{"formula": "VMn2B4", "sg": "Immm", "xc": "r2SCAN", "imaginary dielectric function ε_2 (interband only) at 3 eV": 14, "imaginary dielectric function ε_2 (interband only) at 5 eV": 9.4}
{"formula": "Zn4Si2O7(OH)2·H2O", "sg": "Imm2", "lab value": "volume = 11.48 Å³/atom (diffraction)", "xc": "revPBE+D3", "volume per atom [A^3/atom]": 12}
{"formula": "NbZnAl", "sg": "Imma", "xc": "r2SCAN", "modulus of rigidity (G) [GPa]": 120, "modulus of elasticity [GPa]": 286, "Poisson ratio": 0.19, "mass per unit volume [g/cc]": 6.76, "bulk modulus B [GPa]": 156, "A_U": 0.02}
{"formula": "TiO2(112) (I41/amd)/tetragonal Cu2ZnGeS4(001) junction", "xc": "r2SCAN+rVV10 with HSE06 band edges", "valence-band edge of TiO2 above that of Cu2ZnGeS4 [eV]": -2.71, "conduction-band edge of TiO2 above that of Cu2ZnGeS4 [eV]": -0.780}
{"formula": "2H-tungsten(IV) selenide", "sg": "P63/mmc, no. 194", "lab value": "band gap = 1.25 eV (an indirect gap, at an unstated temperature)", "xc": "r2SCANh", "computed band gap E_g [eV]": 1.8}
{"formula": "Hf15CaO31", "sg": "P1, no. 1", "xc": "r2SCAN", "main component V_zz of the EFG tensor at Ca [×10²¹ V/m²]": 6.12, "EFG asymmetry (Ca)": 0.54, "magnitude of C_Q(Ca) [MHz]": 6.04, "highest zero-field quadrupole resonance frequency of the Ca nuclei [MHz]": 1.26}
{"formula": "MoWSnS6", "case": "neutral S-site vacancy (V_S) (next to 1 Sn and 2 W) in a sheet, 27-atom supercell", "xc": "LAK", "E_vac − E_VBM [eV]": 5.6}
{"formula": "CdPbSe2", "sg": "P4/nmm, no. 129", "xc": "HSE06", "E_f [eV/atom]": -0.6}